Computed values

DFT (PBEsol) predicts that trigonal CsLiPdF6 (P312) has a formation energy per atom of -2.1 eV per atom.

DFT (r2SCAN) predicts that cubic NaTl2IrF6 (Fm-3m) has an average Bader volume of Na of 7.5 Å³, an average Bader volume of Tl of 26.5 Å³, an average Bader volume of Ir of 13.3 Å³ and an average Bader volume of F of 13.5 Å³.

r2SCAN+rVV10 gives RbMgPuSe3 (Cmcm) a Vzz at the Rb nucleus of 0.48 ×10²¹ V/m², an EFG asymmetry (Rb) of 0.82, an abs(CQ) for Rb of 1.54 MHz, a highest zero-field quadrupole resonance frequency of the Rb nuclei of 0.854 MHz, a Vzz at the Mg nucleus of -1.24 ×10²¹ V/m² and an EFG asymmetry (Mg) of 0.25.

r2SCAN+rVV10 gives tetragonal BaCa2EuSb2O (I4mm) a net magnetization of 0.41 T and a Fermi-level spin polarization of 88 %.

r2SCAN+rVV10 predicts that GaS (R3m) has a √⟨u²⟩ per Cartesian component for Ga at 0 K of 0.044 Å and a √⟨u²⟩ per Cartesian component for S at 0 K of 0.050 Å.

r2SCAN+rVV10 gives trigonal CeAcUS6 (P-31c) a U 6d electron count per atom (filled states) of 2.6, a U 5f electron count per atom (filled states) of 2.8, a barycentre of the filled part of the U 5f band referenced to the valence band edge Ev of -0.92 eV, a S 3p electron count per atom (filled states) of 4.4 and a barycentre of the filled part of the S 3p band referenced to the valence band edge Ev of -1.95 eV.

hybrid DFT (HSE06) predicts that the (10-11) surface of rhombohedral Sc6TeO12 (R-3) (d_slab = 11.8 Å) has a surface ionization potential (IP) of 7.2 eV.

r2SCAN+rVV10 predicts that α-molybdic oxide (+1.6% biaxial strain parallel to (100), zero out-of-plane strain) has an E_strain of 4.606 meV/atom and a direction-averaged in-plane stress σip (positive for tension) of 4.003 GPa.

DFT (r2SCAN) predicts that orthorhombic SrCaPd2Al4 (Amm2) has a Pd 4d electron count per atom (filled states) of 9.4, an occupied Pd 4d band center relative to the Fermi level of -3.94 eV, an Al 3p electron count per atom (filled states) of 2.5 and an occupied Al 3p band center relative to the Fermi level of -2.63 eV.

DFT (r2SCAN) predicts that the (001) surface of orthorhombic ScGe3 (Cmcm) (d_slab = 5.7 Å) (remark: doubtful) has a near-Fermi-level density of states (DOS, window half-width ≈ 0.2 eV) of 0.590 states/eV per atom.

DFT (r2SCAN) predicts that triclinic AgCu2RuF8 (P-1) has a hole effective mass at 24° from the normal to the bc plane of 2.0 m₀, a hole mass 24° off the (010) normal of 2.7 m₀ and a hole eff. mass (10° from [111]) of 4.3 m₀.

r2SCAN+rVV10 gives Mg2VSe4F (P-1) a calculated direct gap Eg^dir of 0.27 eV.

DFT (r2SCAN) gives orthorhombic ScAlSi (Cmcm) an absorptive part of the interband relative permittivity at 0.5 eV of 19, an absorptive part of the interband relative permittivity at 0.75 eV of 26, an absorptive part of the interband relative permittivity at 1 eV of 34, an absorptive part of the interband relative permittivity at 1.25 eV of 29, an absorptive part of the interband relative permittivity at 1.5 eV of 26 and an absorptive part of the interband relative permittivity at 2 eV of 24.

r2SCAN+rVV10 gives C2H8Cl2CoN4S2 (Cc) a net spin moment of 0.2 μ_B/atom.

WC gives Ca2SnSe3 (P-3m1) an electron band mass of 0.22 m₀.

DFT (PBEsol) gives rock-salt ZrN (Fm-3m) a calculated band gap of 0.0 eV. As measured, it has a band gap of 0 eV (NaCl type, a metal, no gap).

r2SCAN+rVV10 predicts that bilayer ScOBr has a work of separation of 0.216 J m⁻², an interlayer shear force constant per unit area of 14.8 GPa/nm and an interlayer distance between facing atomic planes of 2.874 Å.

r2SCAN+rVV10 predicts that monoclinic Mn2NbTe3 (P21/m) has a Vzz at the Nb nucleus of 4.08 ×10²¹ V/m², an EFG asymmetry (Nb) of 0.28, an abs(CQ) for Nb of 31.5 MHz and a highest zero-field quadrupole resonance frequency of the Nb nuclei of 5.22 MHz.

r2SCAN+rVV10 predicts that monoclinic CoAuSb6 (C2/m) has a Co-site μ_spin magnitude (incl. SOC) of 0.64 μ_B and a total ms (with SOC) of 0.76 μB per formula unit.

r2SCAN+rVV10 predicts that monoclinic RbScI4 (C2/c) has an abs(CQ) for Sc of 6.15 MHz and a highest zero-field quadrupole resonance frequency of the Sc nuclei of 1.31 MHz.

r2SCAN with HSE06 band edges gives substitutional Al on the Si site (AlSi) in olivine-type Mg2SiSe4 (remark: further charges may be stable) an ε(−1/0) − Ev of 0.48 eV and an Ec − ε(−1/0) of 2.58 eV.

HSE06+D3(BJ) gives monoclinic SbPTeSe2 (Cm) a calculated minimum direct band gap of 0.412 eV.

DFT (r2SCAN) gives hexagonal Hf3Ir2Au3 (P-62m) a reflectivity at 450 nm of 48 %, a reflectivity at 550 nm of 47 %, a reflectivity at 633 nm of 55 % and a reflectivity at 650 nm of 55 %.

DFT (r2SCAN) predicts that hexagonal Ti3RhIr2Ga3 (P-62m) has a Vzz at the Ti nucleus of -2.21 ×10²¹ V/m², an EFG asymmetry (Ti) of 0.80, an abs(CQ) for Ti of 13.2 MHz, a highest zero-field quadrupole resonance frequency of the Ti nuclei of 2.64 MHz, a Vzz at the Rh nucleus of 11.5 ×10²¹ V/m² and an EFG asymmetry (Rh) of 0.00.

r2SCAN+U+rVV10 predicts that the (-111) surface of triclinic In2CrTiF8 (P-1) (F termination above F and F, from the bulk band edges) has an E_vac − E_CBM of 3.6 eV.

vdW-DF-cx predicts that orthorhombic CaMgSi (calcium magnesium silicide) (Pnma) has a lattice parameter a of 7.410 Å, a lattice parameter b of 4.410 Å and a c of 8.257 Å. In experiments on it, a = 7.475, b = 4.427, c = 8.315 Å (296 K, diffraction, on the paper's own axes).

DFT (r2SCAN) predicts that orthorhombic CuNbS3 (Cmcm) has a solar-weighted absorptance of an optically thick sample of 58 %, a luminous transmittance of a 10 nm thick film of 28 %, a bandwidth of hyperbolic dispersion of 0.00 eV and an average imaginary part of the interband relative permittivity (800–2500 nm) of 6.8.

DFT (r2SCAN) gives hexagonal Ti2Mn3Al (P63/mmc) an absorptive part of the interband relative permittivity at 0.5 eV of 58, an absorptive part of the interband relative permittivity at 0.75 eV of 49, an absorptive part of the interband relative permittivity at 1 eV of 40, an absorptive part of the interband relative permittivity at 1.25 eV of 36, an absorptive part of the interband relative permittivity at 1.5 eV of 33 and an absorptive part of the interband relative permittivity at 2 eV of 25.

DFT (r2SCAN) gives monoclinic NiVO4 (C2/m) an incompressibility of 145 GPa.

DFT (r2SCAN) predicts that cubic Ta2Rh6B (Fm-3m) has a dNN(Rh–B) of 2.03 Å and a dNN(Ta–Rh) of 2.79 Å.

DFT (r2SCAN) predicts that cryolite-type Na3CuF6 (P21/c) has a Vzz at the Cu nucleus of 0.37 ×10²¹ V/m², an EFG asymmetry (Cu) of 1, an abs(CQ) for Cu of 1.95 MHz and a highest zero-field quadrupole resonance frequency of the Cu nuclei of 1.12 MHz.

DFT (r2SCAN) gives tetragonal CaMg2Cd2 (I4/mmm) a calculated band gap of 0.0 eV.